Computed values

[PBEsol] ScGa2Al3N6 (scandium gallium aluminum nitride) in C2/m: directional harmonic mean hole mass ⟨1/m_h*⟩⁻¹ = 0.634 m_0, Voigt–Reuss–Hill shear modulus = 167.5 GPa, Young's modulus E in the Hill approximation = 407.4 GPa, maximum zone-centre vibrational frequency of the computational cell = 705.1 cm-1, mixing energy relative to ScAlN2 and GaAlN2 in the R-3m structure = 5.704 meV atom⁻¹
[r2SCAN] ThAg2 intermetallic in P6/mmm: lowest intraband plasma frequency over all polarization directions = 3.95 eV, maximum plasma frequency over all directions = 4.11 eV, v_F (rms) = 5.51 10⁵ m/s, resistivity–mean free path product = 18.0 10⁻¹⁶ Ω m², best-axis resistivity scaling figure of merit ρ_0 × λ = 17.8 10⁻¹⁶ Ω m², worst-axis ρλ product = 18.2 10⁻¹⁶ Ω m²
[r2SCAN] Cs2SiF6 in P-3m1: volume per atom = 17.4 Å^3/atom; vs measured: Cs2SiF6 (Fm-3m): volume = 19.52 Å³/atom (diffraction)
[PET-OMAD-S (machine-learned potential)] CuAg3Br4 (copper silver bromide) in Pm-3m: volume per atom = 21.9 Å^3/atom
[LDA] rock-salt NbC: volume per atom = 10.9 Å^3/atom; vs measured: volume = 11.16 Å³/atom (diffraction)
[r2SCAN] YbHF in P4/nmm: ρ = 8.33 g/cm^3, energy above the convex hull of competing phases = 69 meV atom⁻¹, cohesive energy of the solid = 4.04 eV/atom
[PBE+D3(BJ)] CuSnO2 in P4mm, sheet, 2 layers (remark: doubtful): cleaving energy = 0.43 J/m2
[r2SCAN] Y3BiO6 (yttrium bismuth oxide) in Ia-3: volume per atom = 15.5 Å^3/atom
[PBEsol] CoCl2, sheet: maximum local spin moment = 2.443 μB
[r²SCAN+rVV10 with independent particles and HSE06's gap, at long wavelengths] Ag3NbSe4 (silver niobium selenide) in P-43m, gap: HSE06, wavelength: 589, thickness: 500: static refractive index in the independent-particle approximation = 2.50, long-wavelength birefringence in the independent-particle approximation = 0.000
[r2SCAN] PdBi intermetallic in Cmc21: ρ = 12.21 g/cm^3, energy above the convex hull of competing phases = 42 meV atom⁻¹, cohesive energy of the solid = 3.45 eV/atom, electronic density of states at the Fermi level N(E_F) = 0.41 per eV per atom; vs measured: PdBi (sobolevskite, P63/mmc): density = 11.88 g/cm³ (X-ray density)
[rev-vdW-DF2] Sn2SSe in P21/m, two-dimensional (2D) nanosheet, 2 layers (remark: doubtful): cleaving energy = 0.45 J/m2
[HSE06 under pressure (with r²SCAN+rVV10's cells and pressures)] CsYMgTe3 (cesium yttrium magnesium telluride) in Cmcm: volume deformation potential a_V of the smallest direct HSE06 gap = 1.44 eV
[r2SCAN] MgAl2 intermetallic in Fd-3m: formation energy per atom = -0.01 eV/atom
[PBEsol] InAlO3 (indium aluminum oxide) in R3m, +1.2% biaxial strain in the (0001) plane: cell length a = 3.281 Å, lattice parameter c = 17.75 Å, ρ = 5.711 g/cm^3, mean nearest-neighbour distance = 1.941 Å, distance from indium to the closest atom in its first coordination shell = 2.166 Å, first-shell In bond distance (max.) = 2.191 Å
[PBEsol] zinc-blende GaAs, -3% biaxial strain in the (001) plane: volume per atom = 21.9 Å^3/atom; vs measured: unstrained GaAs (F-43m): volume = 22.59 Å³/atom (diffraction)
[PBEsol] antiperovskite Ca3PbN: square-wire resistivity ρ (w = 8 nm, T = 300 K) = 83.8 micro-ohm cm
[r2SCAN] La4CdZnO6S2 in I-4m2: formation energy per atom = -2.85 eV/atom
[PBE+D3(BJ)] PtO2, sheet, two layers, parallel, O over a deeper O: electron affinity (EA) = 5.45 eV
[a calculation of effective masses (r²SCAN on HSE06's structure, without spin-orbit coupling)] tellurite (TeO2): lowest hole effective mass in any crystal direction = 0.88 m_0, effective hole mass m_h* along the direction of largest mass = 2.87 m_0, splitting between the top two valence bands at the VBM = 0.23 eV, minimum energy separation to the next conduction band for states near the CBM = 0.39 eV, minimum splitting between the top two valence bands near the VBM = 0.00 eV, magnitude of the exchange splitting of the conduction band edge = 0.00 eV
[the Wannier-Mott model (on r²SCAN's masses and permittivity)] Li2ZnSnS4 (lithium zinc tin sulfide) in Pc: exciton Bohr radius (Wannier-Mott model) = 9.4 Å, excitonic binding energy E_B from the Mott–Wannier model = 0.164 eV
[r2SCAN] Ca3Y2Sb4 in P-3m1: ρ = 4.21 g/cm^3, energy above the convex hull of competing phases = 208 meV atom⁻¹, cohesive energy of the solid = 3.85 eV/atom
[LDA] YGa2 intermetallic in P6/mmm: DOS near E_F (about ±0.2 eV) = 0.400 states/eV per atom, mean Fermi velocity ⟨v_F⟩ = 6.455 10⁵ m/s
[r2SCAN] D023-ZrGa3 in I4/mmm: volume per atom = 17.0 Å^3/atom
[PBE] NaTaN2 in R-3m, -2.4% biaxial strain in the (11-20) plane: volume per atom = 11.7 Å^3/atom
[r2SCAN] Mg2Ir2BeB (magnesium iridium beryllium boride) in P3212: volume per atom = 13.3 Å^3/atom
[rev-vdW-DF2] TlIrBr6 (thallium iridium bromide) in R-3: volume per atom = 28.3 Å^3/atom
[r²SCAN+rVV10] LaMgAgP2 (lanthanum magnesium silver phosphide) in P3m1: calculated bandgap energy = 0.97 eV
[r2SCAN] CuUNS in P4/nmm (remark: the crystal is unstable): negative of the reaction energy with ice = 1.33 eV per molecule
[r²SCAN+U] Ba2WMoO6 (barium tungsten molybdenum oxide) in I4/mmm: ρ = 7.84 g/cm^3
[PBE] K2HF in P4/mmm: CBM effective mass = 0.74 m_0
[HSE06] Cs2SrMgBr6 in P-3m1: calculated bandgap energy = 5.25 eV